Calculated properties

compound, symmetry, system, functional, remark, result, measured
Ta2Si, Pnma, -, r²SCAN, -, interband imaginary permittivity ε″ at 0.5 eV 57; interband imaginary permittivity ε″ at 0.75 eV 45; interband imaginary permittivity ε″ at 1 eV 41; interband imaginary permittivity ε″ at 1.25 eV 32; interband imaginary permittivity ε″ at 1.5 eV 27; interband imaginary permittivity ε″ at 2 eV 24, -
Pd2In3, P-3m1, "(10-10) biaxial strain, ε = -1%", r²SCAN, -, unit-cell parameter c 5.513 angstrom; ρ_calc 9.323 g/cc; mean nearest-neighbor separation 2.735 angstrom; shortest bond length from Pd to its first coordination sphere 2.732 angstrom; maximum distance from Pd to its first-shell neighbors 3.139 angstrom; lattice strain perpendicular to the (10-10) planes 0.970 %, "unstrained Pd2In3 (D5_13 type, P-3m1): a = 4.53, c = 5.5 Å"
NbV2O6, P1, -, r2SCAN+U, -, E_f -2.6 eV per atom, -
Fe3(BO3)2, Pnnm, -, r2SCAN+U, -, net spin moment 0.0 μ_B/atom, -
tetragonal W5Si3, -, "W 4f core electrons, reference: tungsten, in space group 229", r²SCAN, -, binding energy relative to the Fermi level 31.35 eV; chemical shift of the core level -0.05 eV; initial-state contribution to the core-level shift 0.15 eV; screening correction to the initial-state core-level shift -0.20 eV, -
WSi2, P6422, on the lattice of MnSi2, SevenNet-0 (machine-learned potential), without LO-TO splitting, highest Γ-point phonon frequency 458 1/cm, "WSi2 (I4/mmm): highest zone-centre phonon = 450 cm⁻¹ (film, Raman scattering)"
film of cubic ZrB12(100) on TiO2(112) (I4_1/amd), -, -, r2SCAN+rVV10, this method failed a lab check: work of separation, work of separation per unit area 1.65 J/m^2, -
ilmenite-type NaNbO3, -, -, "full matrix elements in PBEsol, on HSE06's bands", -, μh from full matrix elements 2 cm²/(V s), -
ErS2, P21/c, -, r2SCAN shifted to the HSE06 gap, -, "n∞ 2.91; optical permittivity ε_opt 8.46; refractive index n (λ = 589 nm) 3.24; double refraction at long wavelengths 0.520; Δn at 589 nm 0.849; E_onset (direct absorption, α = 1/μm) 2.71 eV", -
Mg2NiO3, Immm, -, r2SCAN+rVV10, the crystal is unstable, exothermicity of the reaction with Mg(s) 3.76 eV per Mg atom, -
Hf3S4Te2, P-3m1, "neutral V_S (site 2 of 2), 36 atoms per supercell", r²SCAN, -, density of states N(E) averaged over approximately EF ± 0.4 eV 0.287 states/eV per atom, -
Fe2Co5Ni2Si, P4/mmm, -, GGA-PBEsol, doubtful, E_f 0.0 eV per atom, -
"crystalline Ni3Al deposited on amorphous ZrO2, interfacial oxygen 2 nm⁻²", -, -, r2SCAN with HSE06 band edges, a learned potential made the glass; doubtful, EF − Ev at the interface 3.601 eV, -
InP(001)–VRh3 interface, -, -, r²SCAN, -, areal energy density of the interface 0.02 J/m^2, -
bartelkeite (PbFeGe3O7(OH)2·H2O), -, -, r2SCAN+U, -, stiffness coefficient c11 185 GPa; stiffness coefficient c12 64.0 GPa; stiffness coefficient c13 65.1 GPa; stiffness coefficient c22 193 GPa; stiffness coefficient c23 77.6 GPa; stiffness coefficient c33 141 GPa, -
AlNbO4, F-43m, fixed GaNbO4 cell, HSE06+BSE, -, lowest direct exciton binding energy 2.970 eV; photon energy of the first optically allowed exciton resonance 3.975 eV; index of refraction n at a wavelength of 589 nm accounting for electron-hole attraction 1.656, -